cubic cesium cadmium chloride (Pm-3m, #221) was studied in PBE, where its calculated min. direct gap equals 2.13 eV. In the lab, CsCdCl3 (P63/mmc) shows an optical gap of 4.75 eV (optical absorption).

Within GW (G0W0@PBE), rock-salt sodium fluoride (+1% biaxial strain in (001), no Poisson relaxation) is found to have a calculated direct gap Eg,dir of 10.44 eV. When unstrained NaF (Fm-3m) is measured, the band gap is 11.5 eV (approximate).

Within PBE+D3(BJ), the (11-20) face of CdZnS2 (R3m, #160) (6.0 Å thick film) (remark: doubtful: it includes the strain energy of another functional's geometry) is found to have a surface energy per unit area of 0.6 J/m².

dicobalt phosphide (Co2P) (Pnma, #62) was studied in r2SCAN, where its calculated electronic band gap equals 0.0 eV.

Within MACE-MPA-0+D3(BJ) (machine-learned potential), a sheet of WMoSe3Te (C2/m, #12) (1 ML) is found to have a cleaving energy of 0.5 J/m².

Within PBEsol, cristobalite-type boron phosphate (4 GPa) is found to have a polycrystalline shear modulus in the Voigt-Reuss-Hill approximation of 62.97 GPa, a Hill-averaged Young's modulus of 146.1 GPa, a C11 of 156.9 GPa, a C12 of -25.50 GPa and a C13 of 62.92 GPa.

Within r2SCAN, Ir2BeSi (P4/mmm, #123) is found to have a crystallographic density Dx of 14.76 g/cm^3, an atomization energy per atom of 6.30 eV atom⁻¹ and a DOS at EF of 0.303 per eV per atom.

Ti3ZnN (Cmcm, #63) was studied in r2SCAN, where its cell volume per atom equals 14 Å^3/atom.

In2MoS2 (P3m1) was studied in r2SCAN+rVV10, where its cell volume per atom equals 21 Å^3/atom.

rock-salt niobium monocarbide (uniaxial ε_[110] = +2.4%, ε⊥ = 0) was studied in PBEsol, where its minimum optical phonon frequency ω_min at the Γ point (imaginary modes negative) equals 500.7 cm⁻¹, its electron-phonon coupling constant λ equals 0.888 and its electron mean free path (EMFP) at 300 K equals 3.543 nm. When unstrained NbC (Fm-3m) is measured, the electron–phonon coupling constant is 0.61.

Within r2SCAN, LuMgPd (P-62m, #189) is found to have a calculated electronic band gap of 0.0 eV.

Zr3InN4 (Pm-3m, #221) was studied in PET-OMAD-S (machine-learned potential), where its cell volume per atom equals 12 Å^3/atom.

Within PBE, sodium sulphate (Na2SO4) (Cmcm, #63) is found to have a crystallographic density Dx of 2.58 g/cm^3, an energy relative to the most stable decomposition products of -125 meV atom⁻¹ and an atomization energy per atom of 4.32 eV atom⁻¹. In experiments on Na2SO4 (Cmcm), the density is 2.697 g/cm³ (III, 298 K). In experiments on Na2SO4 (Fddd), the cohesive energy is 2877.2 kJ/mol (298 K).

SrGaGeH (P3m1, #156) was studied in PBE, where its calculated direct gap Eg,dir equals 0.395 eV.

Within PBEsol, Sb on the Sn site (Sb_Sn) (site 2 of 2) in HfSn3O8 (C222, #21) (1/12 substitution) (remark: doubtful: two programs disagree under PBEsol) is found to have an energy of substitution of 1.6 eV.

CaGaSiH (P3m1, #156) (-3% biaxial strain parallel to (0001)) was studied in PBEsol (remark: doubtful), where its mean in-plane stress (negative in compression) equals -6.671 GPa.

tetragonal tin monophosphide was studied in r2SCAN, where its crystallographic density Dx equals 5.55 g/cm^3, its energy relative to the most stable decomposition products equals 17 meV atom⁻¹, its atomization energy per atom equals 3.33 eV atom⁻¹ and its DOS at EF equals 0.24 per eV per atom. In the lab, it shows a density of 5.68 g/cm³ (GeP type, tetragonal, high-pressure phase quenched to ambient, powder X-ray diffraction).

Within r2SCAN+rVV10, LiMoS2 (P-1, #2) is found to have a crystallographic density Dx of 4.55 g/cm^3, an energy relative to the most stable decomposition products of 3 meV atom⁻¹ and an atomization energy per atom of 4.60 eV atom⁻¹.

TlIrS2 (P6_3/mmc, #194) was studied in r2SCAN+rVV10, where its formation energy from the elements equals -0.5 eV atom⁻¹.

Within r2SCAN, NiPtCuAl (Pmmm, #47) is found to have a net magnetization of 0.0 μ_B/atom.

Ca2LaH7 (Imm2, #44) was studied in r2SCANh, where its formation energy from the elements equals -0.7 eV atom⁻¹.

Rb2Ca2O3(O2)5 (Pm, #6) was studied in PBE, where its largest site-resolved magnetic moment equals 0.31 Bohr magnetons, its volume magnetization μ0M equals 0.00 T, its abs((N_↑ − N_↓)/(N_↑ + N_↓)) at EF equals 42 % and its lowest energy among non-FM spin configurations, referenced to FM equals -4 meV per magnetic atom.

TmRu3B2 (P6/mmm) was studied in r2SCAN, where its crystallographic density Dx equals 10.61 g/cm^3, its energy relative to the most stable decomposition products equals 28 meV atom⁻¹ and its DOS at EF equals 0.59 per eV per atom.

P-Ti3AlC was studied in r2SCAN, where its density of states within about 0.2 eV of the Fermi energy equals 0.570 states/eV per atom.

CsCoO2 (C2, #5) (transition: Néel) was studied in PBE+U linear response, mean field, where its Néel temperature in the mean-field approximation (linear response) equals 1099 K.

Within LDA, hexagonal zinc sulphide (+1% biaxial strain parallel to (0001)) is found to have a cell volume per atom of 19 Å^3/atom. In experiments on unstrained ZnS (P63mc), the volume is 19.81 Å³/atom (diffraction).

magnesium metagermanate (MgGeO3) (R-3c, #167) was studied in PBE, where its me* equals 0.31 m₀.

Within r2SCAN, FeCoPt2 (P4/mmm, #123) is found to have a net magnetization of 1.5 μ_B/atom.

Within r2SCAN+D3(BJ), a sheet of InGaS2 (bilayer, one layer rotated by 180°, S directly above S) (remark: doubtful) is found to have a conduction band minimum below the vacuum level of 4.8 eV.

aluminum antimonide (AlSb) (-1.5% biaxial strain parallel to (110)) was studied in PBE, where its cell volume per atom equals 30 Å^3/atom. As measured, unstrained AlSb (F-43m) has a volume of 28.86 Å³/atom (diffraction).

Within r2SCAN+rVV10, aluminium vanadate (AlVO4) (C2/m, #12) is found to have a cell volume per atom of 11 Å^3/atom.

chalcopyrite silver aluminium sulfide (I-42d, #122) was studied in PBE+D3(BJ), where its calculated electronic band gap equals 2.2 eV. In the lab, AgAlS2 (I-42d) shows a band gap of 3.13 eV (chalcopyrite).